Computed values

AlInN2(010) [wurtzite (10-10)]/BaO2H2(001), fit 2 was studied in r2SCAN+rVV10 with HSE06 band edges, where its valence band offset (film relative to the substrate) equals 2.44 eV and its conduction band offset (film relative to the substrate) equals -1.53 eV.

FePtP (space group P4/nmm) was studied in rev-vdW-DF2, where its density of states N(E) averaged over approximately EF ± 0.2 eV equals 0.895 states/eV per atom.

Sc3PdAu2 (space group P4/mmm) was studied in r²SCAN, where its partial DOS of Sc 3d states at EF per eV and Sc atom equals 0.72, its partial DOS of Pd 4d states at EF per eV and Pd atom equals 0.18 and its partial DOS of Au 5d states at EF per eV and Au atom equals 0.092.

Within r2SCAN+rVV10, the rock-salt CaSe (210) surface (terminated by a half-occupied layer of CaSe over CaSe) is found to have a shift of the outer Ca atoms toward the vacuum, relative to the slab midplane of -0.13 Å and a shift of the outer Se atoms toward the vacuum, relative to the slab midplane of 0.07 Å.

Experimentally, ZnAg (Pm-3m) has a volume of 15.72 Å³/atom (diffraction). Within r²SCAN, ZnAg (space group P4/nmm) is found to have a volume per atom of 16 A^3/atom.

Within r²SCAN, MgRh2Al (space group P4/mmm) (remark: metallic, and in good metals electrons carry most of the heat) is found to have an electronic heat conductivity λe at room temperature by the Wiedemann–Franz–Lorenz law of 240 W m-1 K-1, a Pugh's ratio B/G of 1.73, a longitudinal elastic wave velocity (vl) of 6.28 km s⁻¹, a transverse sound velocity of 3.59 km s⁻¹, a Debye sound velocity vD of 3.99 km s⁻¹, a Debye temperature of 495 K and a glass limit of κ_lat of 1.3 W m-1 K-1.

Within PBEsol+DMFT at 600 K with a fixed double counting, paramagnetic, MoCrGa8 (space group Pm-3m) (double counting: fixed, bands: pbesol, kelvin: 600) is found to have a DMFT bandgap Eg in the PM phase of 0.0 eV, a DMFT mass renormalization of 1.11, a γ_DMFT per f.u. of 1.9 mJ/(mol K²), a long-lived local magnetic moment (DMFT) of 0.12 Bohr magnetons and an instantaneous local moment (DFT+DMFT) of 1.92 Bohr magnetons.

Substitutional Al on the Sn site in 4H-SnS2 (space group P63mc) was studied in r2SCAN+rVV10 with HSE06 band edges, where its zero-phonon line (ZPL) for electron capture at q = 0 equals 1.40 eV, its Franck–Condon relaxation energy on electron trapping by the 0 charge state equals 0.62 eV, its average phonon energy ⟨ħω⟩ for electron trapping at a defect of charge 0 equals 31 meV, its lower limit on the Huang–Rhys factor for electron capture by a center of charge 0 equals 20.3, its classical barrier for electron capture by multiphonon emission at a center of charge 0 equals 0.24 eV and its photoluminescence peak energy for radiative recombination of a conduction-band electron with the defect in charge state 0 equals 0.78 eV.

Within r2SCAN+rVV10, YTeAt (space group Pmmn) is found to have a volume per atom of 39 A^3/atom.

Within r²SCAN, TiAuZnAl (space group Pmmm) (remark: metallic, and in good metals electrons carry most of the heat) is found to have a Pugh's ratio B/G of 1.99, a longitudinal elastic wave velocity (vl) of 4.89 km s⁻¹, a transverse sound velocity of 2.68 km s⁻¹, a Debye sound velocity vD of 2.99 km s⁻¹, a Debye temperature of 356 K and a glass limit of κ_lat of 0.91 W m-1 K-1.

Within r2SCAN with hybrid band edges, an a-Hf0.9In0.1O1.95 gate dielectric on silicon (remark: a learned potential made the glass; this method failed its lab check) is found to have an electron injection barrier of 1.417 eV and a hole injection barrier of 3.167 eV.

Within r2SCAN+D3(BJ)-ATM, Cs2TlTaSe4 (space group I-42m) is found to have a me* of 1.01 mₑ.

Sc2S (space group P63/mmc) was studied in PBEsol, where its volume per atom equals 20 A^3/atom.

Within r2SCAN+rVV10, RbCaHgCl5 (space group C2/c) is found to have an E_hull of 48 meV per atom, a cohesive energy of 3.22 eV atom⁻¹, a ρ of 3.41 g cm⁻³ and an energy of formation including the spin-orbit interaction of -1.924 eV atom⁻¹.

Within r2SCAN+U, FeAlF6 (space group P-31c) is found to have an E_hull of 30 meV per atom and a ρ of 3.71 g cm⁻³.

Within r2SCAN+rVV10 with HSE06 band edges, Si2CN4(100)/copper indium telluride (110) is found to have a valence band offset (film relative to the substrate) of -2.19 eV and a conduction band offset (film relative to the substrate) of 2.74 eV.

Ga2SSeTe (space group Pm) was studied in HSE06+D3(BJ), where its computed band gap Eg equals 1.1 eV.

Within PBEsol, Sc6Bi2SbS3 (space group C2/m) (under uniaxial strain of +1.6% in the [010] direction, other dimensions fixed) is found to have a lowest zone-center optical phonon frequency (negative if imaginary) of 69.82 1/cm.

Within B3LYP+SOC, BeGaAlSe4 (space group I-4) (remark: without LO-TO splitting) is found to have a highest-frequency Γ mode without LO–TO splitting of 460 1/cm.

Within r2SCAN + SOC, ordered Cd0.2Zn0.8Se (space group I-4m2) is found to have a conductivity-to-relaxation-time ratio (undoped, a direction, 900 K) of 0.00051 ×10¹⁸ per Ω m s and a ratio of c-axis electrical conductivity to relaxation time at 900 K without doping of 0.00048 ×10¹⁸ per Ω m s.

Bi2O2(C4O4) (space group C2/m) was studied in HSE06, where its computed band gap Eg equals 3.4 eV.

Within rSCAN, BaMg2Cu2 (space group I4/mmm) is found to have a density of states N(E) averaged over approximately EF ± 0.2 eV of 0.544 states/eV per atom.

As vacancy in MgSnAsP (space group I212121) was studied in DD-RSH-CAM, where its (+/0) level relative to the valence band maximum equals 0.76 eV, its (+/0) level's depth below the conduction band minimum equals 1.10 eV, its (0/−) level relative to the valence band maximum equals 1.03 eV and its (0/−) level's depth below the conduction band minimum equals 0.83 eV.

SrCa2As2 (space group P-3m1) (for T = 300 K) was studied in r2SCAN+rVV10, where its κph ∥ a equals 3.5 W m-1 K-1, its b-direction phonon thermal conductivity kph equals 3.5 W m-1 K-1 and its c-axis phonon thermal conductivity kph equals 4.0 W m-1 K-1.

La7Rh4Ir (space group Cm) was studied in r²SCAN, where its DOS(EF) (with SOC) equals 0.60 per eV per atom and its cohesive energy with SOC equals 5.23 eV atom⁻¹.

Mg2Ag3Au3 (space group Immm) was studied in r²SCAN, where its CIELAB lightness L* equals 93, its CIELAB a* (+ red, − green) equals -3, its CIELAB b* (+ yellow, − blue) equals 14 and its metric chroma C*ab equals 14.

Within HSE06, C28H26FeN4O18 (space group P-1) is found to have a computed spin-resolved band gap (one channel) of 2.64 eV.

Within r²SCAN, BaPt2GeBi (space group P21/m) is found to have a shear modulus of 26.8 GPa, a Young's modulus (Y) of 73.1 GPa, a negative ratio of transverse to axial strain of 0.36, a ρ of 11.4 g cm⁻³ and a bulk modulus of 88.3 GPa.

Within r²SCAN, VNiB (space group Cmcm) is found to have a C44 of 177 GPa, a C55 of 253 GPa and a C66 of 176 GPa.

a tungsten diselenide/hafnium disulfide van der Waals heterostructure was studied in r2SCAN+rVV10 with HSE06 band edges (remark: this method failed a lab check: barrier for holes), where its valence band offset (bottom layer relative to the top layer) equals -1.61 eV.

LaAg3S3 (space group R-3) was studied in r²SCAN, where its formation energy equals -1.0 eV atom⁻¹.

LiTl2TbCl6 (space group P21/c) was studied in HSE06 (remark: 4f levels left out), where its computed Eg^dir equals 5.33 eV, its computed electronic band gap Eg with SOC included equals 4.93 eV and its computed smallest direct gap including spin–orbit coupling (SOC) equals 5.04 eV.